Computed values

- MgV3Ru4 in P4/mmm: DFT-r2SCAN electrons per atom (filled shells, V 3d) 3.8, band centre from the Fermi level (filled shells, V 3d) -2.94 eV, electrons per atom (filled shells, Ru 4d) 7.4, band centre from the Fermi level (filled shells, Ru 4d) -3.26 eV
- Au2CaGe2 in I4/mmm, (101) surface, Ca-terminated, with Au beneath: DFT-r2SCAN work function 2.56 eV
- K(HF)(H2PO4) in P21/c: DFT-r2SCAN r2SCAN gap without the coupling 6.62 eV
- ZrMgY2O6 in P21/c, electron carriers: r2SCAN with spin–orbit coupling Seebeck coefficient at 300 K (doping 1e+18 per cm³) -536 μV/K, Seebeck coefficient at 300 K (doping 1e+19 per cm³) -340 μV/K, Seebeck coefficient at 300 K (doping 1e+20 per cm³) -158 μV/K, Seebeck coefficient at 300 K (doping 1e+21 per cm³) -42 μV/K
- Hf5As4 in P-3m1: DFT-r2SCAN density 10.76 g/cm³, energy above competing phases 132 meV/atom, cohesive energy 5.76 eV/atom, states at Fermi level 0.39 per eV per atom
- AcCN2F in P21/m, B atom occupying a C lattice site, 1 in every 6 substituted: DFT-PBEsol substitution energy 1.10 eV
- Hf2NiO5 in Cmcm: r2SCAN+U net magnetic moment 0.00 μB per atom
- Pb4O8BP in P21/c, S atom occupying an O lattice site, 4e site at (0.21, 0.72, 0.16), most favorable growth conditions for the defect: r2SCAN with HSE06 band edges (remark: further charges may be stable) formation energy with Fermi level at valence band top (charge +4) -2.09 eV, formation energy with Fermi level at valence band top (charge +2) -0.64 eV, formation energy with Fermi level at valence band top (charge 0) 1.07 eV
- IrSnO4 in Cmmm: r2SCAN+DMFT at 600 K, paramagnetic, with an assumed rate for phonons resistivity at 600 K by DMFT 1225 μΩ cm
- NH4CsF2 in Pnma: DFT-r2SCAN electron Frohlich coupling 4.78, electron polaron binding 213 meV, electron polaron mass 1.8 m_e, mean longitudinal polar phonon 42 meV
- ZrSc2YAs4 in P2/m: DFT-r2SCAN states at the Fermi level per eV per atom of its element (Y 4d) 0.23, states at the Fermi level per eV per atom of its element (Sc 3d) 0.29, states at the Fermi level per eV per atom of its element (Zr 4d) 0.62, states at the Fermi level per eV per atom of its element (As 4s) 0.003, states at the Fermi level per eV per atom of its element (As 4p) 0.080
- NpMg2NaO6 in R3: DFT-r2SCAN formation energy -2.66 eV per atom
- Zr4CN3 in Cmmm: DFT-r2SCAN formation energy -1.80 eV per atom
- Ni2FeGeO6 in P1: r2SCAN+U hole mass (at 2° from the normal to the ac plane) 2.4 m_e, hole mass (at 19° from c) 7.0 m_e, hole mass (at 19° from a) 15 m_e
- NiZn2In in Cmcm: DFT-r2SCAN elastic constant (C44) 28.7 GPa, elastic constant (C55) 42.7 GPa, elastic constant (C66) 67.1 GPa
- Na2UTe3 in C2/m: r2SCAN+rVV10 band centre from the Fermi level (filled shells, Te 5p) -2.14 eV
- Bi2Ba2S5 in C2/m: r2SCAN+rVV10 mean phonon frequency (Ba) 82 cm-1, mean phonon frequency (Bi) 77 cm-1, mean phonon frequency (S) 180 cm-1
- amorphous In74Si26 oxide: DFT-r2SCAN (remark: a learned potential made the glass) static dielectric constant 12.9
- CoScAs in Pnma: DFT-r2SCAN electrons per atom (filled shells, Sc 3d) 2.0, band centre from the Fermi level (filled shells, Sc 3d) -2.55 eV, electrons per atom (filled shells, Co 3d) 7.9, band centre from the Fermi level (filled shells, Co 3d) -2.00 eV, electrons per atom (filled shells, As 4s) 1.5, band centre from the Fermi level (filled shells, As 4s) -12.28 eV
- Al4NiEr in Cmcm: DFT-r2SCAN (remark: 4f levels left out) computed band gap 0.00 eV
- BaMgZnGa2 in I-4m2, -1% uniaxial strain along [110]: DFT-PBEsol lowest optical phonon at the zone centre (negative if imaginary) 84.79 cm⁻¹
- Sn3GaMg2 in P4/mmm, Sn-119 Mossbauer data: DFT-r2SCAN mean isomer shift against CaSnO3 or SnO2 2.59 mm/s
- SnNb2O6 in C2/c: r2SCAN+rVV10, corrected for spin-orbit coupling computed band gap 1.87 eV [experiment: optical gap = 2.33 eV (roughly, with about 2.45 eV in most powders from a flux, at an unstated temperature, by diffuse reflectance)]
- W(S1−xSex)2 (x = 0.889) in P63/mmc, chemically disordered alloy: DFT-HSE06 gaps to the conduction edge at other points (K) 1.73 eV